Simulation summary

Within r2SCAN+rVV10 with HSE06 band edges, a film of monoclinic LaTaO<sub>4</sub> (001) on orthorhombic YScO<sub>3</sub> (100), coincidence cell 3 is found to have a valence offset (film less substrate) of 0.607 eV and a conduction offset (film less substrate) of -0.697 eV.
Ta2Si in I4/mcm (-1.2% uniaxial strain along [100]) was studied in OFR2, where its volume equals 16 Å³ per atom.
Within PBEsol+D3, rhombohedral InAu<sub>2</sub>Sb(11-20) surface in R-3m (thickness t = 6.3 Å) (remark: doubtful: the cell's symmetry or starting geometry may have kept it from a lower structure) is found to have a work function of 4.6 eV.
rhombohedral TlBi<sub>2</sub>NiO<sub>6</sub> in R3 was studied in r2SCAN+U, where its calculated least direct gap equals 0.58 eV and its calculated band gap with spin-orbit coupling equals 0.26 eV.
Within r²SCAN, La4AgZn in P4/mmm is found to have a formation energy of -0.2 eV per atom.
Ca2SnGeN4 in Pmn21 was studied in r²SCAN, where its mean Bader charge (Ca) equals 1.48 e, its mean Bader charge (Sn) equals 1.93 e, its mean Bader charge (Ge) equals 2.01 e and its mean Bader charge (N) equals -1.72 e.
Within r²SCAN, hexagonal SrPd<sub>5</sub> in P6/mmm is found to have a volume of 19 Å³ per atom. Experiment gives it a volume of 18.66 Å³/atom (diffraction).
The point defect Ga<sub>Ge</sub> in monoclinic BaAl<sub>2</sub>Ge<sub>2</sub>O<sub>8</sub> in C2/c (8f site at (0.14, 0.07, 0.89), most favorable growth conditions for the defect) was studied in r2SCAN with HSE06 band edges, where its formation energy with Fermi level at valence band top (charge +1) equals 1.42 eV and its formation energy with Fermi level at valence band top (charge -1) equals 3.97 eV.
orthorhombic VWIrPt in Pmmm was studied in r²SCAN, where its field gradient Vzz (V) equals 3.06 ×10²¹ V/m², its field gradient's asymmetry (V) equals 0.42, its quadrupole coupling size (V) equals 3.85 MHz, its highest NQR line (V) equals 0.810 MHz and its field gradient Vzz (W) equals -3.24 ×10²¹ V/m².
Within r²SCAN, the 193Ir Mössbauer spectrum of Ti6VIr5 in Cmmm is found to have a mean isomer shift against Ir metal of 1.47 mm/s.
Within PBEsol, with HSE06's band energies, zinc-blende GaP in F-43m is found to have an ambipolar mobility of 304 cm²/(V s).
tetragonal Ba<sub>2</sub>TaO<sub>4</sub> in I4/mmm was studied in PBEsol+SOC, where its phonon energy below which half of the resistivity at 77 K lies equals 13 meV.
monoclinic FeCrV<sub>4</sub>O<sub>12</sub> in C2 was studied in r2SCAN+U shifted to the HSE06 gap, where its refractive index at long wavelengths equals 2.21, its electronic permittivity equals 4.90, its refractive index at 589 nm equals 2.39, its birefringence at long wavelengths equals 0.081, its birefringence at 589 nm equals 0.112 and its onset of direct absorption at 1 per μm equals 2.46 eV.
A neutral Al vacancy in Y4Al2O9 in P21/c (site 4e at 0.46 0.17 0.12, Al-rich) was studied in r²SCAN, where its formation energy equals 11.1 eV.
The point defect P<sub>Si</sub> in monoclinic Si<sub>2</sub>SeS<sub>3</sub> in Cm (at the allowed chemical potentials that minimize its formation energy) was studied in r2SCAN+rVV10 with HSE06 band edges, where its formation energy with Fermi level in mid gap equals 1.32 eV.
Within r²SCAN, tetragonal Sr<sub>4</sub>CaO<sub>5</sub> in I4/m is found to have a formation energy of -3.0 eV per atom.
Within r2SCAN+rVV10 with HSE06 band edges, a film of trigonal TiS<sub>2</sub> (0001) on rhombohedral MgAl<sub>2</sub>Se<sub>4</sub> (0001) is found to have a valence offset (film less substrate) of 0.08 eV and a conduction offset (film less substrate) of -1.27 eV.
PuZn2 in Fd-3m was studied in r²SCAN, where its colour CIELAB (L*) equals 84, its colour CIELAB (a*) equals 2, its colour CIELAB (b*) equals 7 and its colour CIELAB (C*) equals 7.
GdBi2AuO6 in P2/m (at 300 K) was studied in r²SCAN, where its frequency below which heat is carried (50%) equals 44 cm-1 and its frequency below which heat is carried (90%) equals 128 cm-1.
Within r²SCAN, hexagonal Mg<sub>3</sub>Y<sub>3</sub>RhAgZn in P-6 is found to have a density of 5.088 g/cm³, a mean distance to the nearest neighbour of 2.829 Å, a lattice constant a of 7.766 Å, a lattice constant c of 3.848 Å and a mean distance from the Zn site to its 6 nearest neighbours of 2.727 Å.
Within r²SCAN, monoclinic In<sub>2</sub>Ga<sub>2</sub>AsP<sub>2</sub>Sb in P2 is found to have a volume of 26 Å³ per atom.
Within HSE, AlSe in R3m is found to have a calculated band gap of 1.9 eV.
triclinic Ca<sub>8</sub>La<sub>8</sub>Mn<sub>7</sub>Fe<sub>8</sub>NbO<sub>48</sub> in P1 was studied in r2SCAN+U, where its formation energy equals -2.8 eV per atom.
tetragonal BaS<sub>3</sub> in P-42<sub>1</sub>m (600 K) was studied in r2SCAN+rVV10, where its median free path (heat carriers) equals 16 nm, its median speed (heat carriers) equals 2.5 km/s and its median lifetime (heat carriers) equals 5.2 ps.
tetragonal Zn<sub>2</sub>SiO<sub>4</sub> in I-42m (600 K) was studied in r²SCAN, where its cubic forces at classical thermal displacements percent of harmonic equals 21, its four phonon percent of heat carrying phonons scattering equals 17 and its tunnelling percent of conductivity equals 3.
Within r²SCAN, orthorhombic CaYPt in Pnma is found to have an elastic constant (C44) of 20.3 GPa, an elastic constant (C55) of 17.1 GPa and an elastic constant (C66) of 16.2 GPa.
Within r2SCAN+U, orthorhombic BiCrO<sub>3</sub> (300 K) is found to have a lattice thermal conductivity (a) of 1.9 W/(m K), a lattice thermal conductivity (b) of 1.8 W/(m K) and a lattice thermal conductivity (c) of 1.7 W/(m K).
Within r²SCAN, tetragonal TmTiGe in P4/nmm is found to have a quadrupole coupling size (Ge) of 6.28 MHz and a highest NQR line (Ge) of 1.05 MHz.
Within PET-OMat-S (machine-learned potential), trigonal SrSn<sub>2</sub>Te<sub>3</sub> in P-3m1 is found to have a bulk modulus of 36 GPa.
rhombohedral Ba<sub>2</sub>Pt in R-3m was studied in r2SCAN+rVV10, where its states at the Fermi level per eV per atom of its element (Ba 5d) equals 0.43 and its states at the Fermi level per eV per atom of its element (Pt 5d) equals 0.027.
Within PET-OMAD-S (machine-learned potential), triclinic Fe<sub>4</sub>Sb<sub>4</sub>Se<sub>3</sub>S in P1 (20 GPa) is found to have a volume of 15 Å³ per atom.
Within DFT-LDA, the point defect Cu<sub>Ge</sub> in chalcopyrite-type ZnGeP<sub>2</sub> (sublattice concentration 1/8) (remark: doubtful: it includes the strain energy of another functional's geometry) is found to have a substitution energy of 1.6 eV.